Computed values

monoclinic KAsH2 (space group P2_1/m, monoclinic), element: K by PBEsol, harmonic => ratio of upper to lower edge frequency of the lowest phonon band gap (PBEsol, 1 if no gap) 1.08, ZPE (PBEsol) 98.6 meV/atom, harmonic lattice entropy at 298 K from PBEsol phonons 122.8 J/(mol K), isochoric heat capacity at T = 298 K from harmonic lattice dynamics (DFT-PBEsol) 72.0 J/(mol K), average K vibrational frequency (PBEsol) 93 1/cm
CuAu-type NaBi by PBEsol, harmonic => ratio of upper to lower edge frequency of the lowest phonon band gap (PBEsol, 1 if no gap) 1.24, ZPE (PBEsol) 17.5 meV/atom, harmonic lattice entropy at 298 K from PBEsol phonons 97.0 J/(mol K) [measured: standard entropy = 109.6 J/(mol K) (298 K)]
cubic LiAcH3 (space group Pm-3m, cubic) by PBEsol, harmonic => ratio of upper to lower edge frequency of the lowest phonon band gap (PBEsol, 1 if no gap) 2.71, ZPE (PBEsol) 96.4 meV/atom, harmonic lattice entropy at 298 K from PBEsol phonons 80.5 J/(mol K), isochoric heat capacity at T = 298 K from harmonic lattice dynamics (DFT-PBEsol) 76.0 J/(mol K)
triclinic Ti2O3(CNO)2 (space group P-1, triclinic) by PBEsol, harmonic => ratio of upper to lower edge frequency of the lowest phonon band gap (PBEsol, 1 if no gap) 1.35, ZPE (PBEsol) 89.8 meV/atom, harmonic lattice entropy at 298 K from PBEsol phonons 220 J/(mol K)
hexagonal Pt2TiGa (space group P6_3/mmc, hexagonal), element: Ga by PBEsol, harmonic => ratio of upper to lower edge frequency of the lowest phonon band gap (PBEsol, 1 if no gap) 1.04, ZPE (PBEsol) 28.5 meV/atom, harmonic lattice entropy at 298 K from PBEsol phonons 142.8 J/(mol K), isochoric heat capacity at T = 298 K from harmonic lattice dynamics (DFT-PBEsol) 94.8 J/(mol K), average Ga vibrational frequency (PBEsol) 179 1/cm, PBEsol rms displacement of Ga along one axis at 298 K 0.092 Å
tetragonal RbZnIn2P3 (space group P4_2/mmc, tetragonal), element: Rb by harmonic phonons (PBEsol, with r2SCAN's Born charges) => ratio of upper to lower edge frequency of the lowest phonon band gap (PBEsol, 1 if no gap) 1.1, ZPE (PBEsol) 30.9 meV/atom, harmonic lattice entropy at 298 K from PBEsol phonons 270.2 J/(mol K), isochoric heat capacity at T = 298 K from harmonic lattice dynamics (DFT-PBEsol) 162.4 J/(mol K), average Rb vibrational frequency (PBEsol) 37 1/cm, average force constant of the Rb atoms from DFT-PBEsol 8 N/m
trigonal CsCe2N3 (space group P-3m1, trigonal) by PBEsol, harmonic => ratio of upper to lower edge frequency of the lowest phonon band gap (PBEsol, 1 if no gap) 1, ZPE (PBEsol) 40.9 meV/atom, harmonic lattice entropy at 298 K from PBEsol phonons 184.2 J/(mol K), isochoric heat capacity at T = 298 K from harmonic lattice dynamics (DFT-PBEsol) 133.2 J/(mol K)
tetragonal LiIrSb (space group P4/nmm, tetragonal), element: Sb by PBEsol, harmonic => ratio of upper to lower edge frequency of the lowest phonon band gap (PBEsol, 1 if no gap) 1.15, ZPE (PBEsol) 36.6 meV/atom, harmonic lattice entropy at 298 K from PBEsol phonons 96.6 J/(mol K), isochoric heat capacity at T = 298 K from harmonic lattice dynamics (DFT-PBEsol) 68.1 J/(mol K), average Sb vibrational frequency (PBEsol) 138 1/cm, PBEsol rms displacement of Sb along one axis at 298 K 0.093 Å
SmCo2C2 (space group I4/mmm) by PBEsol, harmonic => ratio of upper to lower edge frequency of the lowest phonon band gap (PBEsol, 1 if no gap) 1.19, ZPE (PBEsol) 62.3 meV/atom, harmonic lattice entropy at 298 K from PBEsol phonons 105.0 J/(mol K)
trigonal NaCaYF6 (space group P3, trigonal) by PBEsol, harmonic => ratio of upper to lower edge frequency of the lowest phonon band gap (PBEsol, 1 if no gap) 1, ZPE (PBEsol) 47.3 meV/atom, harmonic lattice entropy at 298 K from PBEsol phonons 211.5 J/(mol K), isochoric heat capacity at T = 298 K from harmonic lattice dynamics (DFT-PBEsol) 196.2 J/(mol K)
cubic PrCd3 (space group Fm-3m, cubic) by PBEsol, harmonic => ratio of upper to lower edge frequency of the lowest phonon band gap (PBEsol, 1 if no gap) 1, ZPE (PBEsol) 17.3 meV/atom, harmonic lattice entropy at 298 K from PBEsol phonons 190.4 J/(mol K)
cubic Rb2LiLuF6 (space group Fm-3m, cubic) by PBEsol, harmonic => ratio of upper to lower edge frequency of the lowest phonon band gap (PBEsol, 1 if no gap) 1.06, ZPE (PBEsol) 36.8 meV/atom, harmonic lattice entropy at 298 K from PBEsol phonons 327 J/(mol K)
LiLuO2 (space group Pnma), element: Lu by PBEsol, harmonic => ratio of upper to lower edge frequency of the lowest phonon band gap (PBEsol, 1 if no gap) 1, ZPE (PBEsol) 62.6 meV/atom, harmonic lattice entropy at 298 K from PBEsol phonons 79.6 J/(mol K), isochoric heat capacity at T = 298 K from harmonic lattice dynamics (DFT-PBEsol) 78.4 J/(mol K), average Lu vibrational frequency (PBEsol) 136 1/cm, PBEsol rms displacement of Lu along one axis at 298 K 0.065 Å
CaNiN (space group P4/mmm) by PBEsol, harmonic => ratio of upper to lower edge frequency of the lowest phonon band gap (PBEsol, 1 if no gap) 1.96, ZPE (PBEsol) 59.0 meV/atom, harmonic lattice entropy at 298 K from PBEsol phonons 68.1 J/(mol K)
monoclinic NiTeSe (space group C2/m, monoclinic) by PBEsol, harmonic => ratio of upper to lower edge frequency of the lowest phonon band gap (PBEsol, 1 if no gap) 1.29, ZPE (PBEsol) 28.0 meV/atom, harmonic lattice entropy at 298 K from PBEsol phonons 109.2 J/(mol K), isochoric heat capacity at T = 298 K from harmonic lattice dynamics (DFT-PBEsol) 71.1 J/(mol K)
Ca5Ga3 (space group I4/mcm) by PBEsol, harmonic => ratio of upper to lower edge frequency of the lowest phonon band gap (PBEsol, 1 if no gap) 1.04, ZPE (PBEsol) 23.2 meV/atom, harmonic lattice entropy at 298 K from PBEsol phonons 319.2 J/(mol K)
rhombohedral Hf3Zr3N (space group R3, rhombohedral) by PBEsol, harmonic => ratio of upper to lower edge frequency of the lowest phonon band gap (PBEsol, 1 if no gap) 1.12, ZPE (PBEsol) 35.0 meV/atom, harmonic lattice entropy at 298 K from PBEsol phonons 234.5 J/(mol K), isochoric heat capacity at T = 298 K from harmonic lattice dynamics (DFT-PBEsol) 159.6 J/(mol K)
rock-salt LaTe (space group Fm-3m) by PBEsol, harmonic => ratio of upper to lower edge frequency of the lowest phonon band gap (PBEsol, 1 if no gap) 1.18, ZPE (PBEsol) 19.0 meV/atom, harmonic lattice entropy at 298 K from PBEsol phonons 90.4 J/(mol K)
cubic Na2MoO4 by PBEsol, harmonic => ratio of upper to lower edge frequency of the lowest phonon band gap (PBEsol, 1 if no gap) 1.07, ZPE (PBEsol) 62.7 meV/atom, harmonic lattice entropy at 298 K from PBEsol phonons 159.6 J/(mol K), isochoric heat capacity at T = 298 K from harmonic lattice dynamics (DFT-PBEsol) 137.2 J/(mol K) [measured: standard entropy = 159.7 J/(mol K) (298.15 K, evaluated compilation), heat capacity = 141.7 J/(mol K) (298.15 K, evaluated compilation)]
monoclinic SnO2 (space group C2/m, monoclinic) by PBEsol, harmonic => ratio of upper to lower edge frequency of the lowest phonon band gap (PBEsol, 1 if no gap) 1.18, ZPE (PBEsol) 68.2 meV/atom, harmonic lattice entropy at 298 K from PBEsol phonons 55.8 J/(mol K) [measured: SnO2 (tetragonal, P42/mnm): standard entropy = 49.04 J/(mol K) (298 K)]
Zr2CN (space group R-3m) by PBEsol, harmonic => ratio of upper to lower edge frequency of the lowest phonon band gap (PBEsol, 1 if no gap) 1.43, ZPE (PBEsol) 67.6 meV/atom, harmonic lattice entropy at 298 K from PBEsol phonons 69.2 J/(mol K), isochoric heat capacity at T = 298 K from harmonic lattice dynamics (DFT-PBEsol) 76.0 J/(mol K)
rhombohedral Pt3Au2Ga6Al4 (space group R-3m, rhombohedral) by PBEsol, harmonic => ratio of upper to lower edge frequency of the lowest phonon band gap (PBEsol, 1 if no gap) 1.1, ZPE (PBEsol) 29.7 meV/atom, harmonic lattice entropy at 298 K from PBEsol phonons 538 J/(mol K)
tetragonal TaAu2 (space group I4/mmm, tetragonal), element: Au by PBEsol, harmonic => ratio of upper to lower edge frequency of the lowest phonon band gap (PBEsol, 1 if no gap) 1, ZPE (PBEsol) 20.2 meV/atom, harmonic lattice entropy at 298 K from PBEsol phonons 127.8 J/(mol K), average Au vibrational frequency (PBEsol) 101 1/cm, average force constant of the Au atoms from DFT-PBEsol 129 N/m, PBEsol rms displacement of Au along one axis at 0 K 0.0306 Å
tetragonal ordered Ta0.5Nb0.5C (space group I4_1/amd, tetragonal) by PBEsol, harmonic => ratio of upper to lower edge frequency of the lowest phonon band gap (PBEsol, 1 if no gap) 2.44, ZPE (PBEsol) 71.7 meV/atom, harmonic lattice entropy at 298 K from PBEsol phonons 37.8 J/(mol K)
cubic WOs2Zn (space group Fm-3m, cubic), element: Zn by PBEsol, harmonic => ratio of upper to lower edge frequency of the lowest phonon band gap (PBEsol, 1 if no gap) 1.09, ZPE (PBEsol) 28.6 meV/atom, harmonic lattice entropy at 298 K from PBEsol phonons 138.4 J/(mol K), average Zn vibrational frequency (PBEsol) 192 1/cm, average force constant of the Zn atoms from DFT-PBEsol 152 N/m, PBEsol rms displacement of Zn along one axis at 0 K 0.0387 Å
NiZrSe2 (space group P3m1) by PBEsol, harmonic => ratio of upper to lower edge frequency of the lowest phonon band gap (PBEsol, 1 if no gap) 1, ZPE (PBEsol) 32.5 meV/atom, harmonic lattice entropy at 298 K from PBEsol phonons 129.2 J/(mol K)
LiTbMgHg4 (space group I-4m2) by PBEsol, harmonic => ratio of upper to lower edge frequency of the lowest phonon band gap (PBEsol, 1 if no gap) 1.4, ZPE (PBEsol) 22.8 meV/atom, harmonic lattice entropy at 298 K from PBEsol phonons 314.3 J/(mol K)
rhombohedral Ti4CO2N (space group R-3m, rhombohedral) by PBEsol, harmonic => ratio of upper to lower edge frequency of the lowest phonon band gap (PBEsol, 1 if no gap) 1.05, ZPE (PBEsol) 71.1 meV/atom, harmonic lattice entropy at 298 K from PBEsol phonons 128.0 J/(mol K), isochoric heat capacity at T = 298 K from harmonic lattice dynamics (DFT-PBEsol) 149.6 J/(mol K)
NiAs-type TiAs, at: M by PBEsol, harmonic => ratio of upper to lower edge frequency of the lowest phonon band gap (PBEsol, 1 if no gap) 1, ZPE (PBEsol) 37.5 meV/atom, harmonic lattice entropy at 298 K from PBEsol phonons 56.4 J/(mol K), isochoric heat capacity at T = 298 K from harmonic lattice dynamics (DFT-PBEsol) 45.8 J/(mol K), PBEsol minimum phonon frequency at M (imaginary frequencies shown as negative) 79 1/cm
monoclinic ordered Cs0.5Rb0.5PH2 (space group Pm, monoclinic), element: Rb by PBEsol, harmonic => ratio of upper to lower edge frequency of the lowest phonon band gap (PBEsol, 1 if no gap) 1.22, ZPE (PBEsol) 104.8 meV/atom, harmonic lattice entropy at 298 K from PBEsol phonons 131.6 J/(mol K), isochoric heat capacity at T = 298 K from harmonic lattice dynamics (DFT-PBEsol) 72.4 J/(mol K), average Rb vibrational frequency (PBEsol) 53 1/cm, PBEsol rms displacement of Rb along one axis at 298 K 0.219 Å
tetragonal ScClF2 (space group P4/mmm, tetragonal) by PBEsol, harmonic => ratio of upper to lower edge frequency of the lowest phonon band gap (PBEsol, 1 if no gap) 1, ZPE (PBEsol) 43.1 meV/atom, harmonic lattice entropy at 298 K from PBEsol phonons 120.8 J/(mol K)
hexagonal LiSi8 (space group P-6m2, hexagonal) by PBEsol, harmonic => ratio of upper to lower edge frequency of the lowest phonon band gap (PBEsol, 1 if no gap) 1, ZPE (PBEsol) 55.5 meV/atom, harmonic lattice entropy at 298 K from PBEsol phonons 196.2 J/(mol K)